formula & space group & case & theory & result & expt. \\
\hline
ZnLiGe & P$\bar{6}$m2 & - & r²SCAN & average QTAIM charge of Li 0.88 e; average QTAIM charge of Zn 0.01 e; average QTAIM charge of Ge -0.89 e & - \\
rutile SnO$_2$ & - & N-on-O substitution adjacent to an Al-on-Sn substitution & r²SCAN & binding energy E$_b$ (energy cost of separating the pair) for Al$_{Sn}^{-}$ + N$_{O}^{0}$ ⇌ (Al$_{Sn}$–N$_{O}$)$^{-}$ 0.07 eV & - \\
rock-salt CeS & - & - & vdW-DF3-opt2 & second-order elastic constant C$_{33}$ 259 GPa; second-order elastic constant C$_{44}$ 29.2 GPa; second-order elastic constant C$_{66}$ 29.2 GPa & - \\
Ba2Zn2Ga2Cr7Sn2O22 & P-3m1 & at 600 K & r2SCAN+U & frequency ω at which the normalized cumulative κ$_L$ of 100 nm grains reaches 50% 75 cm^-1; frequency ω at which the normalized cumulative κ$_L$ of 100 nm grains reaches 90% 322 cm^-1 & - \\
Sn$_3$Co$_4$YSb$_9$ & R3 & - & r2SCAN+rVV10 & formation energy per atom -0.22 eV atom⁻¹ & - \\
D0a Cu$_3$Ti & - & -2% [010] uniaxial strain & r²SCAN & longest Ti bond length in the first coordination shell 2.640 Å; average strain perpendicular to the loading direction 0.703 % & - \\
arsenopyrite FeAsS & - & - & r²SCAN & shear modulus μ 130 GPa; tensile modulus 304 GPa & - \\
Zn$_3$Rh$_4$W & P4/mmm & - & r²SCAN & ω$_p$ 3.45 eV; Fermi-surface rms average of v$_F$ 4.81 ×10⁵ m/s; product of electrical resistivity ρ and carrier mean free path λ 20.8 ×10⁻¹⁶ Ω m²; plasma frequency along the direction where it is lowest 3.24 eV; maximum plasma frequency 3.85 eV; product of bulk resistivity and mean free path (ρ$_{0λ}$) along the optimal axis 16.8 ×10⁻¹⁶ Ω m² & - \\
HfTeO$_5$ & C2/c & - & r²SCAN & formation energy per atom -2.19 eV atom⁻¹ & - \\
CrNaCs$_2$F$_6$ (11$\bar{2}$0) & R$\bar{3}$m & terminated by 2 F, with Cs$_2$NaCrF$_2$ beneath, from the bulk band edges & r2SCAN+U & surface ionization potential (IP) 6.40 eV & - \\
Al$_3$Be$_4$Y$_4$Si & P$\bar{6}$m2 & - & r²SCAN & formation energy per atom -0.37 eV atom⁻¹ & - \\
ScPaS4 & C2/m, monoclinic & - & r2SCAN+rVV10 & average volume per atom 25.1 Å^3/atom & - \\
InScSe$_2$ & R$\bar{3}$m & - & r2SCAN+rVV10 & energy above the convex hull 36 meV/atom; E$_{coh}$ 4.43 eV atom⁻¹; density ρ 5.27 g/cm^3 & - \\
ZrBaO$_3$ & R$\bar{3}$c & - & Hartree-Fock & calculated bandgap 13.42 eV & ZrBaO3 (Pm-3m): band gap = 4.93 eV (powder, diffuse reflectance) \\
CrTiP & P$\bar{6}$2m & - & r²SCAN & shear modulus μ 133 GPa; tensile modulus 329 GPa; Poisson's coefficient ν 0.24; density ρ 5.72 g/cm^3; B 207 GPa; Ranganathan–Ostoja-Starzewski anisotropy index 0.10 & - \\
inverse spinel In$_2$NiS$_4$ & Imma & - & r²SCAN & formation energy per atom -0.69 eV atom⁻¹ & - \\